HSE run on monoclinic AgCl8Li2Tc [C2/m] finished: calculated energy band gap = 1.36 eV
r²SCAN+rVV10 run on monoclinic AsPtTe4 [C2/m] finished: ε_2^inter(0.5 eV) = 39, ε_2^inter(0.75 eV) = 47, ε_2^inter(1 eV) = 63, ε_2^inter(1.25 eV) = 53, ε_2^inter(1.5 eV) = 41, ε_2^inter(2 eV) = 24
r²SCAN+rVV10 run on triclinic FeC6H2O4N2·2H2O [P-1] finished: distance to the convex hull = 147 meV per atom, cohesive energy of the solid = 5.08 eV per atom, crystal density = 2.24 g/cc
PBEsol+DMFT run on hexagonal RuSi2W [P-6m2] finished: largest long-lived d-shell local moment in the paramagnetic state = 0.095 μB, maximum equal-time d-shell moment = 1.417 μB, quasiparticle mass enhancement factor m*/m_b = 1.073
HSE run on orthorhombic Br4CaK2 [Pbam] finished: calculated minimum direct energy gap = 5.54 eV
r²SCAN+U run on monoclinic MgMnO6V2 [Cm] finished: average electron effective mass = 8.20 m_0
r²SCAN run on tetragonal N2SeSr2 [I41/amd] finished: average volume per atom = 21.4 Å³ per atom
r²SCAN shifted to the HSE06 gap run on SrCuScSe3 [Cmcm] finished: calculated absorption threshold measured from the band-gap energy = 0.35 eV, lowest photon energy with direct absorption coefficient α_dir ≥ 10 μm⁻¹ = 2.82 eV, optical absorption coefficient for vertical transitions at a wavelength of 589 nm = 1.1 per μm, η_max of an ideal 0.5 μm thick solar cell (direct transitions only) = 17.1 %
PBE0 run on delafossite CuLaO2 finished: calculated energy band gap = 4.64 eV
r²SCAN run on tetragonal EuGeLi2S4 [I-42m] finished: number of 3p electrons per sulfur atom in filled states = 4.8, centroid of the occupied S 3p PDOS (E_VBM = 0) = -4.08 eV
HSEsol run on monoclinic Br32Cd7In16Mg [C2/m] finished: E_f = -0.84 eV per atom
r²SCAN with HSE06 band edges run on orthorhombic zinc monoarsenide (ZnAs) [Pbca], Vac_{Zn}, in the growth that favours it most (remark: further charges may be stable) finished: formation energy for E_F in the middle of the band gap = 0.49 eV
LDA+U run on β-bismuth tantalate, Ni_{Bi} (site 2 of 2), 12.5% Ni finished: net spin magnetization integrated over the cell = 1 μB, maximum local spin moment = 0.798 μB
r²SCAN run on ZrPd5Al4 [P4/mmm] finished: ε_2^inter(0.5 eV) = 65, ε_2^inter(0.75 eV) = 34, ε_2^inter(1 eV) = 19, ε_2^inter(1.25 eV) = 12, ε_2^inter(1.5 eV) = 7.9, ε_2^inter(2 eV) = 7.7
r²SCAN run on orthorhombic hafnium dioxide (HfO2) [Pbcn], -0.75% uniaxial strain along [001] finished: average volume per atom = 12.1 Å³ per atom; vs experimental value: unstrained HfO2 (P21/c): volume = 11.53 Å³/atom (diffraction)
r²SCAN+rVV10 shifted to the HSE06 gap run on trigonal ILuTe [P3m1] finished: long-wavelength refractive index = 2.47, high-frequency dielectric constant ε_∞ = 6.09, real refractive index (589 nm) = 2.67, long-wavelength birefringence = 0.163, birefringence at 589 nm = 0.252, lowest photon energy with direct absorption coefficient α_dir ≥ 1 μm⁻¹ = 3.29 eV
r²SCAN+rVV10 run on cubic FTeTl3 [Pm-3m] finished: average electron effective mass = 0.13 m_0
r²SCAN+rVV10 run on rhombohedral SbSeTeTl [R3m] finished: DOS(E_F) (with SOC) = 0.00 per eV per atom
r²SCAN run on monoclinic aluminium sulphide (Al2S3) [Cc] finished: maximum phonon wavenumber = 559 cm⁻¹, highest Γ-point LO phonon wavenumber = 559 cm⁻¹, mean phonon frequency = 285 cm⁻¹, T_D derived from the average phonon frequency = 547 K, width of the widest forbidden frequency range between phonon bands = 24 cm⁻¹, energy of zero-point lattice vibrations = 53.1 meV per atom
r²SCAN+rVV10 run on tetragonal Cd3MgTe4 [I-42m], at 300 K finished: κ_lat (a axis) = 4.1 W m⁻¹ K⁻¹, b-axis lattice thermal conductivity = 4.1 W m⁻¹ K⁻¹, c-axis lattice thermal conductivity = 3.8 W m⁻¹ K⁻¹
r²SCAN+rVV10 run on AmSb [Fm-3m] finished: largest on-site spin moment (sphere-integrated) = 6.37 μB
r²SCAN+rVV10 shifted to the HSE06 gap run on Rb3CeSc2Se6 [C2/m] finished: refractive index along c* at a wavelength of 589 nm = 2.12, index of refraction along b at a wavelength of 589 nm = 2.24, refractive index for 589 nm light polarised parallel to the a-axis = 2.24
r²SCAN+U run on Sr2Co(BO3)2 [C2/m] finished: electron mass in a direction 11° away from the perpendicular to the b–c plane = 24 m_0, electron effective mass along a direction 11° from [001] = 43 m_0
r²SCAN+U shifted to the HSE06 gap run on monoclinic O8P2RbW [P21/c] finished: index of refraction along b at a wavelength of 589 nm = 1.70, n(589 nm) at 11° from the a axis = 1.70, n(589 nm) at 12° from c = 1.80
HSE run on alpha-quartz silicon dioxide, (C_{Si} + Vac_{O}) complex (remark: C_Si–v_O(0) may not be converged; C_Si–v_O(0) has rearranged away from the named sites) finished: binding energy E_b for E_F = E_v + E_g/2 (positive if bound) = 0.62 eV, binding energy E_b for neutral pair from neutral constituents (positive if bound) = 0.62 eV
r²SCAN with HSE06 band edges run on zinc blende beryllium telluride, Li_{Be}, in the growth that favours it most finished: formation energy for E_F in the middle of the band gap = 0.14 eV
r²SCAN run on rhombohedral Ag2ScZn9 [R-3m] finished: calculated energy band gap = 0.00 eV
r²SCAN run on cubic HfNiRhZr [F-43m] finished: bulk elastic modulus = 165 GPa
HSE run on monoclinic BeCsI4Rb [P21/m] finished: calculated minimum direct energy gap = 5.03 eV, calculated band gap including spin-orbit coupling = 4.76 eV, calculated minimum direct band gap with spin-orbit coupling = 4.76 eV
r²SCAN+rVV10 shifted to the HSE06 gap run on triclinic C14H22Cd2N6O12 [P-1] finished: long-wavelength refractive index = 1.66, high-frequency dielectric constant ε_∞ = 2.76, real refractive index (589 nm) = 1.68, long-wavelength birefringence = 0.147, birefringence at 589 nm = 0.158, Abbe number V_d = 42
r²SCAN+rVV10 run on tetragonal BCuHg2S4 [I-42m] finished: E_f = -0.28 eV per atom
r²SCAN+U run on tetragonal AlFeO6Sr2 [P4/mmm] finished: mean phonon frequency = 319 cm⁻¹, T_D derived from the average phonon frequency = 612 K, width of the widest forbidden frequency range between phonon bands = 0 cm⁻¹, energy of zero-point lattice vibrations = 59.4 meV per atom, specific heat at constant volume at 298 K = 0.569 J/(g K)